Calculated properties

crystal  space group  experiment  method  volume [Å³ per atom]
tetragonal AlLiNa2P2  P-4m2  AlLiNa2P2 (Cmce): volume 19.00 Å³/atom (diffraction)  r²SCAN  18.4